DFT results

Q: What does rVV10 give for MgSiO3 (P21/m)?
A: The VRH shear modulus G is 37.56 GPa, the Young's modulus (Voigt–Reuss–Hill average) is 96.28 GPa and the Poisson's ratio from the Hill-averaged bulk and shear moduli is 0.281.
When MgSiO3 (Pbca) is measured, the Poisson's ratio is 0.215 (295 K, Voigt-Reuss-Hill average of measured elastic constants). When MgSiO3 (perovskite, Pnma) is measured, the shear modulus is 184.2 GPa (298 K, Voigt-Reuss-Hill average). When MgSiO3 (phase not stated) is measured, the Young's modulus is 90 GPa (ceramic).

Task: estimate the MACE-MPA-0 (machine-learned potential) result for NbAs2 (C2/m) (started as C2).
Answer: VRH shear modulus G 75.57 GPa, Young's modulus (Voigt–Reuss–Hill average) 192.4 GPa, relative energy vs. the C2/m polymorph 0.00 meV atom⁻¹, Poisson's ratio from the Hill-averaged bulk and shear moduli 0.273, polycrystalline longitudinal sound velocity 5.705 km s⁻¹ and polycrystalline shear wave velocity 3.189 km s⁻¹

Q: What does MACE-MPA-0 (machine-learned potential) give for Co4IrNiAl2 (Cmmm)?
A: The VRH shear modulus G is 66.27 GPa, the Young's modulus (Voigt–Reuss–Hill average) is 176.9 GPa, the Poisson's ratio from the Hill-averaged bulk and shear moduli is 0.334, the polycrystalline longitudinal sound velocity is 5.338 km s⁻¹, the polycrystalline shear wave velocity is 2.663 km s⁻¹ and the elastic-constant Debye temperature TD is 388.4 K.

Q: What does rVV10 give for Co2AsPO8 (P-1)?
A: The VRH shear modulus G is 55.42 GPa, the Young's modulus (Voigt–Reuss–Hill average) is 136.2 GPa, the highest Gamma-point phonon wavenumber of the calculated cell is 681.5 cm⁻¹, the excess enthalpy over a mechanical mixture of C2/m CoAsO4 and C2/m CoPO4 is 5.698 meV atom⁻¹ and the Poisson's ratio from the Hill-averaged bulk and shear moduli is 0.229.

Task: estimate the SevenNet-0 (machine-learned potential) result for CuCoP2O7 (C2).
Answer: VRH shear modulus G 26.99 GPa, Young's modulus (Voigt–Reuss–Hill average) 73.21 GPa, Poisson's ratio from the Hill-averaged bulk and shear moduli 0.356, polycrystalline longitudinal sound velocity 5.491 km s⁻¹, polycrystalline shear wave velocity 2.594 km s⁻¹ and elastic-constant Debye temperature TD 388.9 K

Q: What does MACE-MPA-0+D3(BJ) (machine-learned potential) give for Ga4SnSb2Te (Fmm2)?
A: The VRH shear modulus G is 18.87 GPa, the Young's modulus (Voigt–Reuss–Hill average) is 50.23 GPa, the Poisson's ratio from the Hill-averaged bulk and shear moduli is 0.331, the polycrystalline longitudinal sound velocity is 3.682 km s⁻¹, the polycrystalline shear wave velocity is 1.852 km s⁻¹ and the elastic-constant Debye temperature TD is 201.3 K.

Task: estimate the DFT (PBEsol) result for AuAg3 (Pmm2).
Answer: VRH shear modulus G 35.35 GPa, Young's modulus (Voigt–Reuss–Hill average) 97.30 GPa, Poisson's ratio from the Hill-averaged bulk and shear moduli 0.376, polycrystalline longitudinal sound velocity 3.713 km s⁻¹, polycrystalline shear wave velocity 1.654 km s⁻¹ and elastic-constant Debye temperature TD 217.3 K

Q: What does MACE-MPA-0 (machine-learned potential) give for Mn5SeTe4 (I-4m2) (on the lattice of Cd5SeTe4)?
A: The VRH shear modulus G is 16.15 GPa, the Young's modulus (Voigt–Reuss–Hill average) is 42.13 GPa, the C11 is 60.66 GPa, the C12 is 19.04 GPa, the C13 is 28.39 GPa and the C33 is 49.56 GPa.

Task: estimate the MACE-MPA-0 (machine-learned potential) result for PuPt (R-3m) (remark: not the ground state).
Answer: VRH shear modulus G 35.07 GPa, Young's modulus (Voigt–Reuss–Hill average) 95.44 GPa, relative energy vs. the Cmcm polymorph 476.7 meV atom⁻¹, Poisson's ratio from the Hill-averaged bulk and shear moduli 0.361, polycrystalline longitudinal sound velocity 2.916 km s⁻¹ and polycrystalline shear wave velocity 1.361 km s⁻¹

Task: estimate the DFT (PBEsol) result for Ba4Sn2SO7 (C2/m).
Answer: VRH shear modulus G 38.93 GPa, Young's modulus (Voigt–Reuss–Hill average) 101.3 GPa, Poisson's ratio from the Hill-averaged bulk and shear moduli 0.301, polycrystalline longitudinal sound velocity 4.728 km s⁻¹ and polycrystalline shear wave velocity 2.521 km s⁻¹

Task: estimate the PET-OMat-S (machine-learned potential) result for Co2PtNiAlSi (I212121).
Answer: VRH shear modulus G 37.50 GPa, Young's modulus (Voigt–Reuss–Hill average) 104.1 GPa, highest Gamma-point phonon wavenumber of the calculated cell 413.3 cm⁻¹, excess enthalpy over a mechanical mixture of P-4m2 Co2PtNiSi2 and P-4m2 Co2PtNiAl2 -11.16 meV atom⁻¹, Poisson's ratio from the Hill-averaged bulk and shear moduli 0.388 and polycrystalline longitudinal sound velocity 4.885 km s⁻¹

Task: estimate the PET-OMat-S (machine-learned potential) result for SrCaCd2 (Amm2).
Answer: VRH shear modulus G 6.78 GPa, Young's modulus (Voigt–Reuss–Hill average) 18.40 GPa, Poisson's ratio from the Hill-averaged bulk and shear moduli 0.356, polycrystalline longitudinal sound velocity 2.623 km s⁻¹, polycrystalline shear wave velocity 1.240 km s⁻¹ and elastic-constant Debye temperature TD 129.3 K

Q: What does PET-MAD-S 1.6 (machine-learned potential) give for In2GaAl2N5 (Cm)?
A: The VRH shear modulus G is 93.39 GPa, the Young's modulus (Voigt–Reuss–Hill average) is 238.1 GPa, the highest Gamma-point phonon wavenumber of the calculated cell is 745.7 cm⁻¹, the excess enthalpy over a mechanical mixture of Imm2 Ga3Al2N5 and Imm2 In3Al2N5 is 10.08 meV atom⁻¹, the Poisson's ratio from the Hill-averaged bulk and shear moduli is 0.275 and the empirically estimated Vickers hardness is 14.10 GPa.

Task: estimate the DFT (PBEsol) result for MgZn3O4 (Pmmm).
Answer: VRH shear modulus G 79.23 GPa, Young's modulus (Voigt–Reuss–Hill average) 207.3 GPa, Poisson's ratio from the Hill-averaged bulk and shear moduli 0.309, polycrystalline longitudinal sound velocity 6.842 km s⁻¹, polycrystalline shear wave velocity 3.600 km s⁻¹ and elastic-constant Debye temperature TD 562.8 K

Q: What does PET-MAD-S 1.6 (machine-learned potential) give for Pb2Cd2SeSTe2 (Pm)?
A: The VRH shear modulus G is 14.70 GPa, the Young's modulus (Voigt–Reuss–Hill average) is 39.54 GPa, the Poisson's ratio from the Hill-averaged bulk and shear moduli is 0.345, the polycrystalline longitudinal sound velocity is 2.896 km s⁻¹, the polycrystalline shear wave velocity is 1.409 km s⁻¹ and the elastic-constant Debye temperature TD is 154.9 K.

Q: What does PET-OMat-S (machine-learned potential) give for Sc2SnSe2S2 (Cm)?
A: The VRH shear modulus G is 27.49 GPa, the Young's modulus (Voigt–Reuss–Hill average) is 69.01 GPa, the highest Gamma-point phonon wavenumber of the calculated cell is 306.4 cm⁻¹, the excess enthalpy over a mechanical mixture of C2/m Sc2SnSe4 and C2/m Sc2SnS4 is 1.259 meV atom⁻¹, the Poisson's ratio from the Hill-averaged bulk and shear moduli is 0.255 and the polycrystalline longitudinal sound velocity is 4.546 km s⁻¹.

Q: What does MACE-MPA-0 (machine-learned potential) give for Ni6CuGe (P-6m2)?
A: The VRH shear modulus G is 63.36 GPa, the Young's modulus (Voigt–Reuss–Hill average) is 169.4 GPa, the C11 is 269.5 GPa, the C12 is 143.7 GPa, the C13 is 105.7 GPa and the C33 is 308.5 GPa.

Task: estimate the MACE-MPA-0 (machine-learned potential) result for Ag2CdZrSSe3 (Amm2).
Answer: VRH shear modulus G 6.78 GPa, Young's modulus (Voigt–Reuss–Hill average) 18.75 GPa, Poisson's ratio from the Hill-averaged bulk and shear moduli 0.383, polycrystalline longitudinal sound velocity 2.687 km s⁻¹, polycrystalline shear wave velocity 1.171 km s⁻¹ and elastic-constant Debye temperature TD 128.3 K

Q: What does PET-OMAD-S (machine-learned potential) give for Cu2SiO3 (Cmc2_1) (remark: doubtful)?
A: The VRH shear modulus G is 25.36 GPa, the Young's modulus (Voigt–Reuss–Hill average) is 66.30 GPa, the Poisson's ratio from the Hill-averaged bulk and shear moduli is 0.307, the polycrystalline longitudinal sound velocity is 4.580 km s⁻¹, the polycrystalline shear wave velocity is 2.416 km s⁻¹ and the elastic-constant Debye temperature TD is 342.5 K.

Q: What does r2SCAN meta-GGA give for In2GaAlAs4 (P-4m2)?
A: The VRH shear modulus G is 36.38 GPa, the Young's modulus (Voigt–Reuss–Hill average) is 92.19 GPa, the C11 is 122.0 GPa, the C12 is 26.35 GPa and the C13 is 49.62 GPa.

Q: What does DFT (PBEsol) give for MgBeMn2Te4 (R3m) (remark: not the ground state)?
A: The VRH shear modulus G is 13.26 GPa, the Young's modulus (Voigt–Reuss–Hill average) is 36.05 GPa, the C11 is 59.13 GPa, the C12 is 29.80 GPa, the C13 is 32.40 GPa and the C33 is 81.70 GPa.

Task: estimate the PET-OMat-S (machine-learned potential) result for CrPd4 (I4/m) (remark: not the ground state).
Answer: VRH shear modulus G 57.42 GPa, Young's modulus (Voigt–Reuss–Hill average) 150.3 GPa, C11 195.2 GPa, C12 93.44 GPa, C13 109.3 GPa and C33 163.6 GPa

Q: What does PET-OMAD-S (machine-learned potential) give for ScMoN3 (Cmcm)?
A: The VRH shear modulus G is 63.32 GPa, the Young's modulus (Voigt–Reuss–Hill average) is 168.3 GPa, the Poisson's ratio from the Hill-averaged bulk and shear moduli is 0.329, the polycrystalline longitudinal sound velocity is 6.995 km s⁻¹, the polycrystalline shear wave velocity is 3.532 km s⁻¹ and the elastic-constant Debye temperature TD is 515.4 K.

Task: estimate the PET-OMAD-S (machine-learned potential) result for BaNbSbO6 (P312).
Answer: VRH shear modulus G 38.69 GPa, Young's modulus (Voigt–Reuss–Hill average) 101.1 GPa, C11 187.7 GPa, C12 100.2 GPa, C13 44.07 GPa and C33 100.1 GPa

Q: What does PET-OMAD-S (machine-learned potential) give for ScTaP2 (R-3m)?
A: The VRH shear modulus G is 67.62 GPa, the Young's modulus (Voigt–Reuss–Hill average) is 174.7 GPa, the C11 is 230.0 GPa, the C12 is 81.33 GPa, the C13 is 111.0 GPa and the C33 is 192.3 GPa.

Task: estimate the SevenNet-l3i5 (machine-learned potential) result for YAg4Ga (F-43m).
Answer: VRH shear modulus G 19.33 GPa, Young's modulus (Voigt–Reuss–Hill average) 53.67 GPa, C11 99.42 GPa, C12 70.59 GPa, C44 23.52 GPa and Poisson's ratio from the Hill-averaged bulk and shear moduli 0.389

Q: What does DFT (PBEsol) give for BaHfV2O8 (P-3m1)?
A: The VRH shear modulus G is 28.15 GPa, the Young's modulus (Voigt–Reuss–Hill average) is 74.52 GPa, the C11 is 131.3 GPa, the C12 is 67.14 GPa and the C13 is 38.22 GPa.

Q: What does EAM (force field) give for hcp Cu (P6_3/mmc)?
A: The VRH shear modulus G is 45.02 GPa, the Young's modulus (Voigt–Reuss–Hill average) is 122.2 GPa, the C11 is 221.3 GPa, the C12 is 127.5 GPa, the C13 is 80.80 GPa and the C33 is 265.0 GPa.
In the lab, Cu (Fm-3m) shows a shear modulus of 46 GPa (99.90% pure) and a Young's modulus of 130 GPa (soft).

Q: What does PET-OMat-S (machine-learned potential) give for Fe2PtPdSiGe (P4mm) (1 + 1 superlattice)?
A: The VRH shear modulus G is 34.62 GPa, the Young's modulus (Voigt–Reuss–Hill average) is 97.17 GPa, the C11 is 203.2 GPa, the C12 is 165.6 GPa, the C13 is 127.8 GPa and the C33 is 258.2 GPa.

Task: estimate the Stillinger-Weber (force field) result for Cd4ZnS4Te (Imm2).
Answer: VRH shear modulus G 30.27 GPa, Young's modulus (Voigt–Reuss–Hill average) 78.24 GPa, Poisson's ratio from the Hill-averaged bulk and shear moduli 0.292, polycrystalline longitudinal sound velocity 4.514 km s⁻¹, polycrystalline shear wave velocity 2.446 km s⁻¹ and elastic-constant Debye temperature TD 276.8 K

Q: What does PET-OMat-S (machine-learned potential) give for Rh3Pd3Zn3InGa2 (Cmm2)?
A: The VRH shear modulus G is 45.37 GPa, the Young's modulus (Voigt–Reuss–Hill average) is 123.5 GPa, the highest Gamma-point phonon wavenumber of the calculated cell is 220.6 cm⁻¹, the excess enthalpy over a mechanical mixture of P4mm RhPdZnGa and P4mm RhPdZnIn is 16.13 meV atom⁻¹, the Poisson's ratio from the Hill-averaged bulk and shear moduli is 0.361 and the polycrystalline longitudinal sound velocity is 4.544 km s⁻¹.

Q: What does EAM (force field) give for Co4NiPt (Pmn2_1) (2 + 2 superlattice)?
A: The VRH shear modulus G is 58.71 GPa, the Young's modulus (Voigt–Reuss–Hill average) is 159.3 GPa, the highest Gamma-point phonon wavenumber of the calculated cell is 297.3 cm⁻¹, the Poisson's ratio from the Hill-averaged bulk and shear moduli is 0.357, the polycrystalline longitudinal sound velocity is 4.732 km s⁻¹ and the polycrystalline shear wave velocity is 2.234 km s⁻¹.